DFT results

[r²SCAN+rVV10] non-crystalline Se₅₂Sb₄₀Te₈ (remark: a learned potential made the glass): lattice vibrational entropy at 300 K = 5.52 k_B per atom, zero-point energy = 21.0 meV atom⁻¹
[r2SCAN meta-GGA] Co2 Nb1 Ni1 in R3̄m: ΔE_hull = 14 meV atom⁻¹, cohesive energy (E_coh) = 5.26 eV atom⁻¹, D(E_F) = 0.48 per eV per atom, bare electronic specific heat coefficient γ = 4.48 mJ/(mol K²), calculated density = 9.41 g/cc
[a learned potential, harmonic, at constant volume, on a structure that the potential relaxed and DFT didn't] K1 Nb1 O9 Si3 in P6̄c2: lattice specific heat C_v at 298 K (harmonic phonons, ML potential) = 227 J/(mol K)
[PBEsol+DMFT] As1 Ni4 P1 Si2 Y2 in Amm2: electronic specific heat coefficient C_el/T = 11.63 mJ/(mol K²)
[r2SCAN meta-GGA] Na₃CmO₄ in Fmmm: ΔE_hull = 0.0 meV atom⁻¹, cohesive energy (E_coh) = 4.40 eV atom⁻¹, D(E_F) = 0.04 per eV per atom, bare electronic specific heat coefficient γ = 0.11 ×10⁻⁴ k_B/K per atom, calculated density = 6.04 g/cc, total magnetic moment = 5 μB per formula unit
[PBEsol+DMFT] V6CN5 in Amm2: electronic specific heat coefficient C_el/T = 6.78 mJ/(mol K²)
[r2SCAN meta-GGA] Ge1 La1 Pt1 in I4₁md: superconducting gap parameter Δ = 0.96 meV, relative width of the superconducting gap distribution = 55 %, London penetration length = 91 nm, coherence length ξ = 41 nm, renormalized Sommerfeld coefficient γ_0(1 + λ_ep) = 8.2 mJ/(K² mol of formula units), N(E_F) for both spins = 0.59 per eV per atom; vs experiment: Sommerfeld coefficient = 7.11 mJ/(mol K²) (from 3.2 to 7.7 K, by heat capacity, on a polycrystal)
[r2SCAN meta-GGA] Pd1 Sc1 Si1 in Pnma: superconducting gap parameter Δ = 0.40 meV, relative width of the superconducting gap distribution = 55 %, London penetration length = 80 nm, coherence length ξ = 120 nm, renormalized Sommerfeld coefficient γ_0(1 + λ_ep) = 5.6 mJ/(K² mol of formula units), N(E_F) for both spins = 0.49 per eV per atom; vs experiment: Sommerfeld coefficient = 4.89 mJ/(mol K²) (from 1.9 to 6 K, from the heat capacity, on a polycrystal)
[PBEsol+DMFT] Fe1 Si2 in Fm3̄m, under biaxial strain of -1% in the (111) plane: electronic specific heat coefficient C_el/T = 9.240 mJ/(mol K²)
[PBEsol+DMFT] Co1 In1 Sc3 in P6₃/mmc: electronic specific heat coefficient C_el/T = 13.725 mJ/(mol K²)
[r2SCAN meta-GGA] Te1 Ti1 in Pnma: ΔE_hull = 42 meV atom⁻¹, cohesive energy (E_coh) = 4.26 eV atom⁻¹, D(E_F) = 0.54 per eV per atom, bare electronic specific heat coefficient γ = 2.56 mJ/(mol K²), calculated density = 6.48 g/cc, ΔE_f with SOC = -0.769 eV atom⁻¹
[PBEsol+DMFT] Nb4BC in Fdd2: electronic specific heat coefficient C_el/T = 10.908 mJ/(mol K²)